Ti2FeCo (No. 123) by r²SCAN -> energy above the convex hull 2 meV per atom, E_coh 5.01 eV/atom, total DOS at the Fermi energy 0.44 per eV per atom, bare electronic specific heat coefficient γ 4.12 mJ/(mol K²), density ρ 6.59 g/cm^3
pyrite-type RuTe2, at 2 GPa by r²SCAN -> frequency of the lowest Γ-point optical mode (negative values denote imaginary frequencies) 106.1 cm-1, mean linear thermal expansivity at 300 K 6.898 ×10⁻⁶ K⁻¹, thermodynamic Grüneisen parameter γ_th at 300 K 1.513, isobaric heat capacity at 300 K 71.34 J/(mol K), S at 298.15 K 96.03 J/(mol K) [experimental value: RuTe2 (Pa-3) at ambient pressure: heat capacity = 72.42 J/(mol K) (powder, 298.15 K, adiabatic calorimetry), standard entropy = 94.95 J/(mol K) (powder, 298.15 K, adiabatic calorimetry)]